DFT results

Compound  Symmetry  System  Method  Remark  Result  experiment
GaV2O5  P-1  -  r²SCAN+U  -  elastic constant (C11) 387 GPa; elastic constant (C12) 163 GPa; elastic constant (C13) 121 GPa; elastic constant (C22) 349 GPa; elastic constant (C23) 120 GPa; elastic constant (C33) 353 GPa  -
orthorhombic Ba2ZnBi2  Ibam  -  r²SCAN with spin–orbit coupling  The undoped crystal's own electrons and holes change the coefficient by 10 μV/K or more up to 10²⁰ per cm³ at 300 K, up to 10²⁰ at 600 K and up to 10²⁰ at 900 K, and the second set's often at heavier doping and lower temperature too. Those values hang on the overlap, and on giving electrons and holes the same relaxation time. r2SCAN can close a real gap. HSE06 gives these bands no gap  undoped conductivity over relaxation time (c, 300 K) 5.9 ×10¹⁸ per Ω m s; undoped conductivity over relaxation time (c, 600 K) 8.9 ×10¹⁸ per Ω m s; undoped conductivity over relaxation time (c, 900 K) 13 ×10¹⁸ per Ω m s  -
monoclinic molybdenum dioxide (100)/Li2PdO2(001) junction  -  -  r²SCAN+rVV10  this method failed a lab check: work of separation  work of separation 1.30 J/m²  -
tungsten(110)–barium tungstate (001) interface  -  -  r²SCAN+rVV10  this method failed a lab check: a work of adhesion's change between two substrates  work of separation 1.34 J/m²; work of adhesion (at most twice the metal's surface energy) 1.34 J/m²; contact angle 131 degrees  -
trigonal ordered In0.5Al0.5F3  P-31c  -  r²SCAN with spin–orbit coupling  -  valence spin splitting 0.00 meV; valence spin splitting coefficient α 0.00 eV Å; conduction spin splitting 0.00 meV; conduction spin splitting coefficient α 0.00 eV Å  -
monoclinic Pd3Ag2Cu2  C2/m  -  PBEsol  -  elastic Debye temperature 291.1 K  -
monoclinic BaGeSe3  C2/m  -  r²SCAN+rVV10  -  electron mass (at 14° from a) 0.53 m_e; electron mass (at 14° from the normal to the ab plane) 0.95 m_e; electron mass (along b) 1.0 m_e  -
tetragonal Pd7SnBi2As2  I4/mmm  -  r2SCAN  -  volume 19.9 Å³ per atom  -
Na2Y2NpSe6  C2/m  -  r²SCAN+rVV10  -  net magnetic moment 0.00 μB per atom  -
Rh3Sb  I4/mmm  -  r2SCAN  -  magnetisation 0.30 T; spin polarisation at Fermi level 4 %  -
rhombohedral Ca3RhFeO6  R-3c  neutral iron-on-rhodium antisite (FeRh), 44-atom cell, μ_i = μ_i(pure element)  HSE06  -  formation energy -1.38 eV  -
CaNb2O(P4O13)(P2O7)  C2/m  -  r2SCAN  -  volume 14.6 Å³ per atom  volume 14.41 Å³/atom (diffraction)
cubic PrCu3Ru4O12  Im-3  -  r2SCAN  -  mean spins with what they induce (Cu) 0.72 μB; mean spins with what they induce (Ru) 1.75 μB  -
monoclinic LaNiAu  C2/m  -  r2SCAN  -  electrons per atom (filled shells, La 5d) 2.2; band centre from the Fermi level (filled shells, La 5d) -2.58 eV; electrons per atom (filled shells, La 4f) 0.2; band centre from the Fermi level (filled shells, La 4f) -2.15 eV; electrons per atom (filled shells, Ni 3d) 8.9; band centre from the Fermi level (filled shells, Ni 3d) -1.77 eV  -
orthorhombic Sc6CoNi  Pmmm  -  BEEF-vdW  doubtful  net magnetic moment 0.01 μB per atom  -
NaLiHgTe2  C2/m  -  r²SCAN+rVV10  -  quadrupole coupling size (Li) 0.046 MHz; highest NQR line (Li) 0.027 MHz  -